Computed values

formula; symmetry; system; theory; remark; result; expt.
Co21Ir2B6; Fm-3m; -; r2SCAN; the crystal is unstable; energy given off on taking up solid S 1.08 eV per S atom; -
Fe₂KO₃; Cm; -; r2SCAN+U; -; "largest atomic moment 3.98 μB; magnetisation 0.00 T"; -
Sr2H3I; P-3m1; -; r2SCAN; -; magnetic moment 0.0 μB/atom; -
breithauptite (NiSb); -; -; PBEsol; -; volume 17 Å³/atom; volume 17.22 Å³/atom (diffraction)
PdSSe; P2₁; -; HSE06; -; calculated least direct gap 1.44 eV; PdSSe (alloy, Pbca): band gap 0.65 eV
AgAlCu; F4̄3m; -; PBEsol; -; elastic Debye temperature 156.0 K; -
AlAsSe₂Zn₂; P3m1; -; r2SCAN+rVV10; -; formation energy -0.7 eV/atom; -
BrLi₄N; R3̄m; -; r2SCAN+rVV10; -; "density 2.50 g/cm³; cohesive energy 3.02 eV/atom"; -
AgSn3Te4; Pm-3m; -; r2SCAN+rVV10; -; formation energy -0.2 eV/atom; -
LiNi2TeO6; P1; -; r2SCAN; -; "largest atomic moment 1.62 μB; magnetisation 0.00 T; lead of parallel spins over the best other order -4.5 meV per magnetic atom"; -
Hf₂N₅Zr₃; R3̄m; -; PET-MAD-S 1.6 (machine-learned potential); -; "shear modulus (Hill average) 131.2 GPa; Young's modulus (Hill average) 327.0 GPa; elastic constant C11 379.8 GPa; elastic constant C12 113.6 GPa; elastic constant C13 150.6 GPa; elastic constant C33 341.1 GPa"; -
BaPt₂Sb₂; P4/nmm; -; r2SCAN; -; volume 24 Å³/atom; -
Cs₃LuSb₂; Ibam; -; r2SCAN; -; volume 50 Å³/atom; -
CaSr; P4/mmm; -; PBEsol; -; "density 2.302 g/cm³; mean distance to the nearest neighbour 4.015 Å; mean distance from Ca to its 12 nearest neighbours 4.023 Å; mean distance from Sr to its 12 nearest neighbours 4.023 Å"; -
Al₂InP₂Sb; I4̄m2; -; LDA; -; hole mass (harmonic mean over directions) 0.211 m_e; -
Se₂Tl₃; R3̄m; -; anisotropic Eliashberg theory in r2SCAN; -; superconducting temperature by anisotropic Eliashberg theory in r2SCAN 2.8 K; -
AgLiSrTe₂; P2/m; -; DD-r2SCANH with spin-orbit coupling; -; calculated band gap 2.7 eV; -
B₆Y; Pm3̄m; -; SCAN; -; volume 10 Å³/atom; -
wurtzite AlAs; -; tin replacing arsenic (Sn_As), 1 of 18 replaced; PBE; doubtful; "net spin moment of the cell 0.500 μB; largest spin moment on one atom 0.068 μB"; -
H₂O₄S; C2/c; -; r2SCAN+D4; -; calculated least direct gap 7.36 eV; -
tetragonal H₂Mg; -; uniaxially strained by -1% along [110]; AM05; -; volume 10 Å³/atom; unstrained H2Mg (P42/mnm): volume 10.27 Å³/atom (diffraction)
Cl₂STh; Pnma; -; r2SCAN+D4; -; volume 24 Å³/atom; -
CNTi₂; P4/mmm; with the lattice vectors of Zr₂CN; PBEsol; -; bulk modulus 81 GPa; -
Li₂O₄SrTi; I4̄2m; -; DD-r2SCANH with spin-orbit coupling; -; calculated band gap 8.0 eV; -